ordered Sc0.25In0.25Ga0.5N (R-3m, No. 166), +2.4% biaxial strain in (0001), no Poisson relaxation by PBEsol → theoretical band gap Eg 1.1 eV
AlCo2Ga2Ir (I4mm, No. 107) by HSE03 → theoretical band gap Eg 0.0 eV
HfN4NbZr2 (P3m1, No. 156) by PBEsol+DMFT → theoretical band gap Eg 0.0 eV
Cl2CrO2 (P21, No. 4), at 1 GPa by LC-ωPBE → theoretical band gap Eg 8.8 eV
HfIn8Sc7Se16 (C2/m, No. 12) by HSEsol → theoretical band gap Eg 0.0 eV
RuSb2Sr (P4/nmm, No. 129) by HSE06 → theoretical band gap Eg 0.0 eV
B2 AsNp(110) surface, slab thickness = 12.1 Å by MS-PBEl → theoretical band gap Eg 0.0 eV
CaCuP (I41md) by HSE06 → theoretical band gap Eg 0.1 eV; vs observed: CaCuP (hexagonal, planar Cu-P sheets, P63/mmc): optical gap 2.5 eV (film, optical transmission and reflection)